Computed values

* AgAlO₂ in Pna2₁, no. 33: DFT-HSE06 calculated least direct gap 2.64 eV, calculated band gap with spin-orbit coupling 2.34 eV [observed: band gap = 2.95 eV (powder)]